Computed values

r2SCAN+U predicts that SrV7O12 [C2/m, No. 12] has an electric field gradient (EFG) Vzz at strontium nuclei of -1.00 ×10²¹ V/m², a ηQ(Sr) of 0.52, an abs(CQ) for Sr of 7.40 MHz and a highest ν_NQR(Sr) of 1.21 MHz.
GGA-PBEsol gives SrZn2GeP [I4mm, No. 107] a formation energy of -0.44 eV atom⁻¹.
PET-OMAD-S (machine-learned potential) predicts that beta-Ga2Se3 [Cc, No. 9] has a formation energy of -0.56 eV atom⁻¹. When Ga2Se3 (phase not stated) is measured, the formation enthalpy is -406 kJ/mol, or -0.841 eV/atom (298 K, emf cell).
r2SCAN meta-GGA predicts that hexagonal Ga2S3 (-1% biaxial strain in the (11-20) plane) has a lowest optical phonon frequency at Γ (imaginary shown as negative) of 45.09 cm^-1.
r2SCAN meta-GGA predicts that MnCoZn2 [I4/mmm, No. 139] has a Mn magnetic moment of 3.60 μB, a Co magnetic moment of 1.59 μB and a Zn magnetic moment of -0.06 μB.
r2SCAN+rVV10 predicts that the 119Sn Mössbauer spectrum of Sn5Se7 [C2/m] has a site-averaged isomer shift δIS (CaSnO3 or SnO2 reference) of 2.73 mm/s.
r2SCAN meta-GGA predicts that Gd2(CN2)3 [R-3c, No. 167] has a mean Gd spin magnetic moment including the spin polarization it induces of 7 μB.
r2SCAN+rVV10 predicts that a cubic PbTe(110)/tetragonal ZnGeAs2(110) stack has a work of separation W_sep of 0.522 J/m2, a d_min (film–substrate) of 2.62 angstrom and an interfacial dipole shift of -0.445 eV.
r2SCAN meta-GGA gives ordered In0.75Ga0.25As0.75Sb0.25 [Pm, No. 6] (on the lattice of In3GaP3Sb) a lowest optical phonon frequency at Γ (imaginary shown as negative) of 23.70 cm^-1.
GGA-PBEsol gives Cs2AgInCl6 double perovskite [Fm-3m] a ρ_calc of 4.163 g/cm^3, a mean nearest-neighbour (NN) spacing of 2.773 angstrom, an a-axis length of 10.38 angstrom and an average of the 6 shortest interatomic distances from the In site of 2.532 angstrom. Measurements on it find a = 10.481 Å (cubic double perovskite (elpasolite), powder XRD).
r2SCAN with spin–orbit coupling gives electrons in the conduction band of Ag2CdSnTe2Se2 [Fmm2, No. 42] (remark: The undoped crystal's own electrons and holes change the coefficient by 10 μV/K or more up to 10¹⁸ per cm³ at 300 K, up to 10¹⁹ at 600 K and up to 10¹⁹ at 900 K, and the second set's often at heavier doping and lower temperature too. Those values hang on the gap, and on giving electrons and holes the same relaxation time. r2SCAN usually makes a gap too narrow. HSE06 gives these bands a gap of 0.35 eV) a largest ratio of power factor to scattering time at 300 K of 2.0 ×10¹⁰ W/(m K² s), a largest ratio of power factor to scattering time at 600 K of 7.9 ×10¹⁰ W/(m K² s) and a largest ratio of power factor to scattering time at 900 K of 17 ×10¹⁰ W/(m K² s).
r2SCAN meta-GGA gives BaAuZn2Ga [I4mm, No. 107] an interband imaginary permittivity ε″ at 0.5 eV of 20, an interband imaginary permittivity ε″ at 0.75 eV of 31, an interband imaginary permittivity ε″ at 1 eV of 39, an interband imaginary permittivity ε″ at 1.25 eV of 44, an interband imaginary permittivity ε″ at 1.5 eV of 31 and an interband imaginary permittivity ε″ at 2 eV of 26.
r2SCAN meta-GGA gives CaLaGe [P-62m] an orbital-resolved DOS at EF for Ca 3d (eV⁻¹ per Ca atom) of 0.14, an orbital-resolved DOS at EF for La 5d (eV⁻¹ per La atom) of 0.30, an orbital-resolved DOS at EF for La 4f (eV⁻¹ per La atom) of 0.031, an orbital-resolved DOS at EF for Ge 4s (eV⁻¹ per Ge atom) of 0.006 and an orbital-resolved DOS at EF for Ge 4p (eV⁻¹ per Ge atom) of 0.11.
HISS+SOC gives La2Ni3Ge [P-6m2] (+0.5% biaxial strain in the (0001) plane) a cell volume per atom of 20.2 Å³ per atom.
r2SCAN+U gives Sr2CoO2Cl2 [I4/mmm, No. 139] (at 600 K) a median heat-carrier speed in the most thermally conductive direction of 2.7 km s⁻¹ and a median heat-carrier lifetime in the most thermally conductive direction of 2.5 ps.
r2SCAN+rVV10 shifted to the HSE06 gap gives Rb2B2S5 [Pnma, No. 62] a direct optical absorption onset E_onset at 1 μm⁻¹ of 3.95 eV, a computed blueshift of the absorption onset from the bandgap of 0.03 eV, a direct optical absorption onset E_onset at 10 μm⁻¹ of 4.17 eV, a direct absorption coefficient at 589 nm of 0.00 per μm and an ideal PCE at 0.5 μm absorber thickness (direct transitions only) of 0.0 %.